DFT results

Crystal; Symmetry; Case; Method; Remark; Highest spin moment of any atom [μB]; expt.
La4CoNi3O10; #2; -; r²SCAN; -; 1.598; -
Lu2CrAuC; #123; under 4 GPa pressure; r²SCAN; doubtful: differences from other cells or methods may come from unequal k-meshes, smearings or other settings; 2.373; -
Na2MnSiSe4; #81; +1% equibiaxial strain in (100); optB88-vdW; -; 4.427; -
ε-molybdic anhydride; -; Mo-site Bi, 12.5% Bi-doped; HSE06; doubtful: differences from other cells or methods may come from unequal k-meshes, smearings or other settings; 0.909; -
rock-salt chromium(III) nitride; #225; -; LDA; "not the ground state; doubtful: the result may owe much to the strain of another method's geometry"; 2.001; ordered moment = 2.4 μB (for Cr, in the orthorhombic phase below the Néel point, by neutron diffraction)
C8H28F6N2O4V2; #2; under 1 GPa pressure; LDA; -; 0.960; -
CdMnSe2; Cm; -; mBJ; -; 4.242; -
NaTbSe2; #166; -; EV93; -; 5.742; -